Calculated properties

Compound & Space group & System & experimental value & Functional & Electronic specific-heat coefficient γ [mJ/(mol K²)] \\
\hline
NbIr & - & (101) film, about 9 Å thick, with V for the outermost Nb & - & PBEsol+DMFT & 9.436 \\
AlTaTiC & #187 & - & - & PBEsol+DMFT & 3.284 \\
Ir2Co & C2/m & (100) surface, 9.3 Å film & - & PBEsol+DMFT & 23.709 \\
TiCrMo2N4 & #164 & - & - & PBEsol+DMFT & 17.848 \\
Zr2Sn2FeCo & P4212 & - & - & PBEsol+DMFT & 34.212 \\
CuNi2Ru3 & #99 & - & - & PBEsol+DMFT & 24.198 \\
Mg2Fe2Ge2N & C2/m & +1% biaxial strain in the (010) plane & - & PBEsol+DMFT & 13.377 \\
IrNiAg3Pt2 & Cm & - & - & PBEsol+DMFT & 23.121 \\
C15 Mn2Zr & - & - & - & PBEsol+DMFT & 28.737 \\
NbPtS2Se2 & R3m & at 3 GPa & - & PBEsol+DMFT & 6.396 \\
FeCaSi2 & #63 & at 5 GPa & - & PBEsol+DMFT & 11.948 \\
Mn & #194 & - & Mn (I-43m): Sommerfeld coefficient = 14 mJ/(mol K²) (low-temperature calorimetry) & PBEsol+DMFT & 4.987 \\
SnVS4 & R3m & - & - & PBEsol+DMFT & 22.116 \\
CoTi2 & #139 & at 2 GPa & CoTi2 (Fd-3m): Sommerfeld coefficient = 5.85 mJ/(mol K²) (by heat capacity, on a single crystal) & PBEsol+DMFT & 9.699 \\
AlNbZrC & #186 & - & - & PBEsol+DMFT & 2.780 \\
Fe4TaHf3 & #123 & - & - & PBEsol+DMFT & 25.832 \\
Ru2CaC2 & #139 & (100) surface plane, 3.8 Å film & - & PBEsol+DMFT & 7.265 \\
TiNbCo5Al & Pmm2 & - & - & PBEsol+DMFT & 22.280 \\
Ru4Ag2CuNi5 & Cm & Cm order with 33% unlike pairs & - & PBEsol+DMFT & 93.65 \\
TiNbSi2As2 & P4mm & - & - & PBEsol+DMFT & 4.902 \\
AgTi & #123 & - & - & PBEsol+DMFT & 8.556 \\
V3Se4Te2 & #156 & - & - & PBEsol+DMFT & 53.550 \\
Co2Si3 & #164 & - & - & PBEsol+DMFT & 4.580 \\
Fe6BSi2 & #189 & +3% biaxial strain in the (0001) plane, other dimensions held & - & PBEsol+DMFT & 278.55 \\
Al6CrTi & #123 & - & - & PBEsol+DMFT & 108.72 \\
Fe2NiB & I-4 & +0.5% uniaxial strain along [001] & - & PBEsol+DMFT & 68.56 \\
NiPtIrSi3 & #25 & - & - & PBEsol+DMFT & 6.330 \\
Co7Fe & #225 & -1% biaxial strain in the (001) plane & - & PBEsol+DMFT & 96.00 \\
AlMo & #51 & - & - & PBEsol+DMFT & 2.912 \\
NbTiPb2O6 & #123 & +2% biaxial strain in the (001) plane & - & PBEsol+DMFT & 8.86 \\
cubic perovskite MoBaO3 & #221 & - & - & PBEsol+DMFT & 8.305 \\
GaCr7 & #139 & - & - & PBEsol+DMFT & 15.472 \\